Computed values

According to DFT-r2SCAN, BiHf8Zr7O32 [P1] has a heat of formation of -3.6 eV/atom. At the DFT-r2SCAN level, the iron ruthenium iridium germanide FeRuIrGe [F-43m] shows a heat of formation of -0.2 eV/atom. At the DFT-PBE level, Ni<sub>3</sub>TeO<sub>6</sub> (nickel orthotellurate) [R3] shows a heat of formation of -0.8 eV/atom. Measurements on it find a formation enthalpy of -1265 kJ/mol (powder, 298 K, transpiration vapour pressure). According to DFT-PBE, xenotime erbium phosphate has a heat of formation of -3.0 eV/atom. Measurements on it find a formation enthalpy of -1985 kJ/mol, or -3.429 eV/atom (powder, 298 K, oxide-melt drop solution calorimetry). At the LAK level, the calcium yttrium sulfide CaYS<sub>2</sub> [P4/mmm] shows a heat of formation of -2.3 eV/atom. According to RPA@r²SCAN, Hf2FePdP2 [P-4m2] has a heat of formation of -0.8 eV/atom. At the DFT-r2SCAN level, Y2TiRh2 [C2/c] shows a heat of formation of -0.7 eV/atom. According to DFT-PBEsol, Sn<sub>2</sub>Si<sub>3</sub>Ge<sub>3</sub> [Cm] has a heat of formation of 0.1 eV/atom. At the r²SCAN+rVV10 level, MFM-300(In) (C<sub>16</sub>H<sub>8</sub>In<sub>2</sub>O<sub>10</sub>) shows a heat of formation of -0.6 eV/atom. According to r²SCAN+rVV10, the calcium platinum mercury arsenide Ca<sub>2</sub>PtHgAs<sub>2</sub> [Pmmn] has a heat of formation of -0.9 eV/atom. At the DFT-PBE level, the La-Ni compound La<sub>3</sub>Ni [Pnma] shows a heat of formation of -0.2 eV/atom. Measurements on it find a formation enthalpy of -52.1 kJ/mol. At the optB88-vdW level, the Pt-Cu compound PtCu<sub>2</sub> [C2/m] shows a heat of formation of -0.1 eV/atom. At the DFT-r2SCAN level, BaRh3Ga2 [P6/mmm] shows a heat of formation of -0.7 eV/atom. At the DFT-r2SCAN level, Ta3W4C3 [I4/mmm] shows a heat of formation of -0.4 eV/atom. At the r²SCAN+U level, TiNbO4 [I41md] shows a heat of formation of -3.1 eV/atom. According to r²SCAN+rVV10, the Sn-Bi compound Sn<sub>3</sub>Bi [Fm-3m] has a heat of formation of 0.2 eV/atom. According to DFT-PBEsol, CoIn2 [Fm-3m] has a heat of formation of 0.1 eV/atom. According to DFT-r2SCAN, La2Pd5Au5 [Pmmm] has a heat of formation of -0.7 eV/atom. At the DFT-PBEsol level, the zirconium tin oxide ZrSnO<sub>4</sub> [I4<sub>1</sub>md] shows a heat of formation of -2.6 eV/atom. According to DFT-r2SCAN, Na2PaNpN4 [P2/m] has a heat of formation of -1.3 eV/atom. According to DFT (LDA), NbIr3 [P63/mmc] (remark: doubtful: it includes the strain energy of another functional's geometry) has a heat of formation of -0.6 eV/atom. At the DFT-PBEsol level, the cesium indium selenide CsInSe<sub>3</sub> [Cc] shows a heat of formation of -0.7 eV/atom. According to r²SCAN+rVV10, RbCdAuS2 [Pcca] has a heat of formation of -0.8 eV/atom. According to DFT-r2SCAN, the Sc-Ir-Zn compound Sc<sub>2</sub>IrZn [Fm-3m] has a heat of formation of -0.8 eV/atom.